gallium arsenide (ε_biax = +1.2% in the (001) plane) was studied in GFN1-xTB (tight binding), where its volume equals 24.4 Å3/atom. In experiments on unstrained GaAs (F-43m), the volume is 22.59 Å³/atom (diffraction).
Within r2SCAN, sodium chlorate in P2₁3 is found to have a volume of 14.0 Å3/atom. Experiment gives it a volume of 14.24 Å³/atom (diffraction).
Within r2SCAN+rVV10, In₂HSe₃I in Cm is found to have a volume of 26.7 Å3/atom.
Within r2SCAN+D3, Nb₃SI₇ in P3m1 is found to have a volume of 30.8 Å3/atom.